DFT results

With DFT (r2SCAN), we obtain for triclinic Cr7N (space group P-1) a mass per unit volume of 6.32 g/cm³, a formation energy with respect to competing phases of 138 meV/atom, an E_coh of 3.73 eV/atom and a total DOS at the Fermi energy of 0.24 per eV per atom.

Calculations on CuPdSbS3 (space group P212121) with DFT (r2SCAN) yield an average volume of copper atoms by Bader partitioning of 13.3 Å^3, an average volume of palladium atoms by Bader partitioning of 18.1 Å^3, an average volume of antimony atoms by Bader partitioning of 22.8 Å^3 and an average volume of sulfur atoms by Bader partitioning of 22.1 Å^3.

With DFT (r2SCAN), we obtain for Tb7Se8 (space group Fm-3m) a ΔE_f of -2.13 eV/atom.

Calculations on the (11-20) rhombohedral In2Al3P4Sb surface (space group R3m) (6.1 Å thick film) with DFT-PBEsol yield a surface energy of 0.75 J m⁻².

Calculations on monoclinic Ba2Zn2ClF7 (space group P21/m) with DFT (r2SCAN) yield an energy above the convex hull of 0.0 meV/atom, an E_coh of 4.47 eV/atom and a mass per unit volume of 5.02 g/cm³.

With DFT (r2SCAN), we obtain for Nb12WO33 (space group C2) (remark: signs depend on the cell's orientation) an electro-optic coefficient r52 of -0.37 pm/V and an electro-optic coefficient r63 of 0.01 pm/V.

Calculations on double perovskite Ba2NiWO6 with vdW-DF-cx yield a calculated direct band gap of 1.52 eV. As measured, it has a band gap of 3.2 eV (powder, UV-visible diffuse reflectance).

With r2SCAN+U, we obtain for monoclinic Tl2PuI2Br4 (space group C2/m) a number of electrons in occupied 6s states per Tl atom of 2.0, a mean energy of the filled thallium 6s states measured from the valence band edge of -3.57 eV, a number of electrons in occupied 6p states per Tl atom of 0.7, a number of electrons in occupied 6d states per Pu atom of 2.3, a number of electrons in occupied 5f states per Pu atom of 5.0 and a mean energy of the filled plutonium 5f states measured from the valence band edge of -1.89 eV.

Calculations on Nb2Ge (space group I4/mmm) with DFT (r2SCAN) yield a stiffness matrix element C11 of 205 GPa, a stiffness matrix element C12 of 182 GPa, a stiffness matrix element C13 of 129 GPa, a stiffness matrix element C33 of 338 GPa, a stiffness matrix element C44 of 51.9 GPa and a stiffness matrix element C66 of 158 GPa.

Calculations on a film of NbIr3(100) on WO3(001) with r2SCAN+rVV10 (remark: this method failed a lab check: work of separation) yield a W_sep of 1.97 J m⁻².

Calculations on hexagonal Y2Co3Ge (space group P63/mmc) with DFT (r2SCAN) yield a V_zz(Ge) of 4.81 ×10²¹ V/m², a (V_xx − V_yy)/V_zz at the Ge site of 0.00, a magnitude of the Ge quadrupole coupling constant of 22.8 MHz and a maximum germanium nuclear quadrupole resonance (NQR) frequency of 3.80 MHz.

Calculations on orthorhombic La3Pd5Al6 (space group Pmmn) with DFT (r2SCAN) yield an atomic volume of 19.6 Å³ per atom.